Computed values

compound & space group & case & method & remark & result & measured \\
\hline
orthorhombic MgSc2Ta & Cmmm & - & PET-MAD-S 1.6 (machine-learned potential) & - & min. optical phonon freq. at Γ (imag. as negative) 87.23 cm-1 & - \\
rhombohedral AuIn2 & R-3m & - & DFT-PBEsol & - & min. optical phonon freq. at Γ (imag. as negative) 67.91 cm-1 & - \\
tetragonal Ba2SH2 & I4/mmm & - & DFT (r2SCAN) & - & min. optical phonon freq. at Γ (imag. as negative) 69.26 cm-1 & - \\
cubic Mg2Cu6B & Fm-3m & - & BEEF-vdW & - & min. optical phonon freq. at Γ (imag. as negative) 81.79 cm-1 & - \\
orthorhombic LuCoC2 & Amm2 & sheared by +1.5% between the [001] and [010] axes & PET-OMat-S (machine-learned potential) & - & min. optical phonon freq. at Γ (imag. as negative) 170.5 cm-1 & - \\
hexagonal zinc(II) oxide & P63mc & -1% biaxial strain parallel to (11-20) & DFT-PBEsol & - & min. optical phonon freq. at Γ (imag. as negative) 28.99 cm-1 & - \\
tetragonal ordered MgS0.8Te0.2 & I-4m2 & +2.25% biaxial strain parallel to (001) & HISS & - & min. optical phonon freq. at Γ (imag. as negative) 58.58 cm-1 & - \\
anticotunnite lithia & - & +2.4% biaxial strain parallel to (001) & DFT (r2SCAN) & - & min. optical phonon freq. at Γ (imag. as negative) 152.8 cm-1; mean clamped-ion dielectric constant 2.876; long-wavelength refractive index n∞ averaged over polarisation directions 1.696 & unstrained Li2O (Fm-3m): electronic permittivity 2.68 (infrared reflectivity), refractive index 1.644 (at 589.3 nm, 293 K) \\
tetragonal KTaP2 & I-42d & - & DFT-PBEsol & - & min. optical phonon freq. at Γ (imag. as negative) 24.35 cm-1 & - \\
cubic SrMgZnAl & F-43m & under an applied pressure of 1.5 GPa & DFT (r2SCAN) & - & min. optical phonon freq. at Γ (imag. as negative) 106.9 cm-1 & - \\
monoclinic Sr4GeTeI2 & P2/m & under uniaxial strain of -3% in the [100] direction & PET-OMAD-S (machine-learned potential) & - & min. optical phonon freq. at Γ (imag. as negative) 40.84 cm-1 & - \\
tetragonal Co5Al4Ge & P4/mmm & under uniaxial strain of +0.5% in the [001] direction & DFT (r2SCAN) & - & min. optical phonon freq. at Γ (imag. as negative) 92.83 cm-1 & - \\
cubic MgRhPdGa & F-43m & - & hybrid DFT (HSE06) & - & min. optical phonon freq. at Γ (imag. as negative) 153.8 cm-1 & - \\
V2IrC & R3m & +1% uniaxial strain along [11-20] & DFT-PBEsol & - & min. optical phonon freq. at Γ (imag. as negative) 113.5 cm-1 & - \\
TiIr3 & P63/mmc & - & MACE-MPA-0 (machine-learned potential) & - & min. optical phonon freq. at Γ (imag. as negative) 96.80 cm-1 & - \\
La2Fe2Al2C & C2/m & +1.6% biaxial strain in the (001) plane, other dimensions held & DFT (r2SCAN) & - & min. optical phonon freq. at Γ (imag. as negative) 97.17 cm-1 & - \\
monoclinic Y2O3 & C2/m & +1.5% uniaxial strain along [100] & SevenNet-0+D3(BJ) (machine-learned potential) & - & min. optical phonon freq. at Γ (imag. as negative) 87.52 cm-1 & - \\
Li2RuBr6 & R-3 & - & r2SCAN+rVV10 & doubtful: the run may have ended in a false, metastable or unconverged electronic or spin state & min. optical phonon freq. at Γ (imag. as negative) -370.1 cm-1 & - \\
rhombohedral ordered Sn0.25Ge0.125Si0.625 & R3m & - & DFT (r2SCAN) & - & min. optical phonon freq. at Γ (imag. as negative) 47.21 cm-1 & - \\
cubic Co7Ag & Fm-3m & in the Co7Cu lattice & MACE-MPA-0 (machine-learned potential) & - & min. optical phonon freq. at Γ (imag. as negative) 92.62 cm-1 & - \\
orthorhombic ZrPd3Au2 & Cmmm & +2% biaxial strain parallel to (001) & hybrid DFT (HSE06) & - & min. optical phonon freq. at Γ (imag. as negative) 71.30 cm-1 & - \\
tetragonal Ga3BP4 & P-4m2 & +0.75% biaxial strain parallel to (001) & hybrid DFT (HSE06) & - & min. optical phonon freq. at Γ (imag. as negative) 95.12 cm-1 & - \\
tetragonal Sc4SiSe3 & I4/mmm & under uniaxial strain of +1% in the [100] direction & DFT (r2SCAN) & - & min. optical phonon freq. at Γ (imag. as negative) 100.3 cm-1 & - \\
SrCaSn & F-43m & - & PBEsol0 & - & min. optical phonon freq. at Γ (imag. as negative) 124.6 cm-1 & - \\